Computed values

tetragonal Sr2BeGe2O7 (P-42_1m)
functional: r²SCAN
r2SCAN band gap without spin-orbit coupling: 4.44 eV

monoclinic CsAlSe2 (C2/c)
functional: PBEsol
formation energy: -1.17 eV/atom

Zn0.75Mn0.25Se (F-43m), statistically disordered mixed crystal
functional: r²SCAN
average sphere-integrated spin moment magnitude per Mn atom: 4.26 μB

monoclinic Hf6CN5 (C2/m)
functional: r²SCAN
stiffness coefficient c11: 496 GPa
stiffness coefficient c12: 151 GPa
stiffness coefficient c13: 170 GPa
stiffness coefficient c22: 496 GPa
stiffness coefficient c23: 176 GPa
stiffness coefficient c33: 471 GPa

hexagonal AgSn (P6_3/mmc)
functional: r²SCAN
average net Bader charge per Ag atom: -0.32 e
average net Bader charge per Sn atom: 0.32 e

tetragonal LaPt3Si (I4mm)
functional: r²SCAN
unscreened Drude plasma frequency ħω_p: 3.68 eV
lowest of the three principal unscreened plasma energies: 3.31 eV
lowest volume plasmon energy E_p: 12.14 eV
percentage of solar radiation absorbed by an opaque slab: 43 %
luminous transmittance T_lum for a 10 nm thin film: 24 %
hyperbolic bandwidth: 0.00 eV

tetragonal SrAuIn3 (I4mm)
functional: PBEsol with spin–orbit coupling
electron-phonon interaction constant λ_el-ph: 0.43
relative contribution of the three lowest phonon branches to λ: 40 %
superconducting transition temperature: 0.25 K
superconducting critical temperature T_c (anisotropic calculation): 0.25 K
McMillan superconducting critical temperature: 0.30 K
Allen-Dynes superconducting critical temperature: 0.30 K

monoclinic MgTiW(PO4)3 (Cc)
functional: r2SCAN+U
dE_g/dP: -7.4 meV/GPa
theoretical bandgap volume deformation potential α_V: 0.95 eV
theoretical derivative of the smallest direct gap with respect to ln V: 0.88 eV
log-log slope of magnetic moment versus volume: 0.12
inverse volume compressibility: 128 GPa

Sb2Se (P1)
functional: HSE06
theoretical E_g^dir: 0.90 eV
theoretical band gap in the presence of spin-orbit coupling: 0.64 eV
theoretical lowest direct energy gap with spin–orbit effects: 0.82 eV

orthorhombic Sr2BiAlS5 (Cmc2_1), free holes
functional: HSE06 with spin–orbit coupling
Seebeck coefficient α for a doping density of 1e+18/cm³ at 300 K: 582 uV/K
Seebeck coefficient α for a doping density of 1e+19/cm³ at 300 K: 386 uV/K
Seebeck coefficient α for a doping density of 1e+20/cm³ at 300 K: 203 uV/K
Seebeck coefficient α for a doping density of 1e+21/cm³ at 300 K: 66 uV/K

lawrencite (ferrous chloride) (R-3m)
functional: PBEsol
volume per atom: 21.1 Å^3/atom
measured: volume = 21.91 Å³/atom (diffraction)

tetragonal TiMn3Ir2Al2 (P-4m2), iridium-193 Mössbauer spectra
functional: r²SCAN
isomer shift at Ir nuclei with respect to a metallic Ir absorber: 0.83 mm/s

hexagonal Mo5Ge3 (P6_3/mcm)
functional: OFR2
spin magnetic moment of Mo: 0.00 μB

trigonal KSrPuBr6 (P-31c)
functional: r2SCAN+U
magnitude of e²qQ/h at the Sr site: 11.7 MHz
highest Sr NQR frequency: 1.96 MHz
electric field gradient (EFG) V_zz at bromine nuclei: -8.22 ×10²¹ V/m²
bromine electric field gradient (EFG) asymmetry parameter: 0.80
magnitude of e²qQ/h at the Br site: 61.3 MHz
highest Br NQR frequency: 33.8 MHz

gadolinium tantalate (010)/hexagonal cadmium selenide (11-20) stack
functional: r2SCAN+rVV10 with HSE06 band edges
remark: 4f levels left out
ΔE_v (GdTaO4 relative to CdSe): -2.55 eV
ΔE_c (GdTaO4 relative to CdSe): 1.60 eV

Ag2AlTeSe4 (P1)
functional: r2SCAN+rVV10
average net Bader charge per Ag atom: 0.34 e
average net Bader charge per Al atom: 2.20 e
average net Bader charge per Te atom: 0.56 e
average net Bader charge per Se atom: -0.86 e

hexagonal cadmium selenide (11-20)/molybdenum trioxide (100) interface
functional: r2SCAN+rVV10
ideal work of separation (W_sep): 0.20 J/m^2
minimum atom–atom distance between film and substrate: 2.70 Å
interfacial dipole shift: -0.59 eV

orthorhombic V4MoRu3 (Pmmm)
functional: r²SCAN
unscreened Drude plasma frequency ħω_p: 4.83 eV
lowest of the three principal unscreened plasma energies: 4.14 eV
lowest volume plasmon energy E_p: 11.04 eV
percentage of solar radiation absorbed by an opaque slab: 36 %
luminous transmittance T_lum for a 10 nm thin film: 10 %
hyperbolic bandwidth: 0.00 eV

monoclinic La2CoGa2 (C2/m)
functional: r²SCAN
formation energy: -0.47 eV/atom

tetragonal Mg2ZrPt3 (P4/mmm)
functional: r²SCAN
DOS at E_F: 0.35 per eV per atom

orthorhombic BaCaZnP2 (Cmc2_1), free carriers (electrons)
functional: r2SCAN with spin–orbit coupling
remark: The undoped crystal's own electrons and holes change the coefficient by 10 μV/K or more up to 10¹⁸ per cm³ at 900 K, and the second set's often at heavier doping and lower temperature too. Those values hang on the gap, and on giving electrons and holes the same relaxation time. r2SCAN usually makes a gap too narrow. HSE06 gives these bands a gap of 1.18 eV
Seebeck coefficient α for a doping density of 1e+18/cm³ at 600 K: -491 uV/K
Seebeck coefficient α for a doping density of 1e+19/cm³ at 600 K: -296 uV/K
Seebeck coefficient α for a doping density of 1e+20/cm³ at 600 K: -126 uV/K
Seebeck coefficient α for a doping density of 1e+21/cm³ at 600 K: -54 uV/K

orthorhombic Y2Pt8Sb (Amm2)
functional: r²SCAN
D(E_F) with spin-orbit interaction: 0.43 per eV per atom

rhombohedral CaMgY2Au4 (R-3m), titanium atom occupying a calcium lattice site, 1 in 4
functional: N12
average DOS within approximately ±0.4 eV of the Fermi level: 0.631 states/eV per atom

Sr2MgRh4Sb3 (P-4m2)
functional: r²SCAN
magnitude of e²qQ/h at the Mg site: 2.63 MHz
highest Mg NQR frequency: 0.790 MHz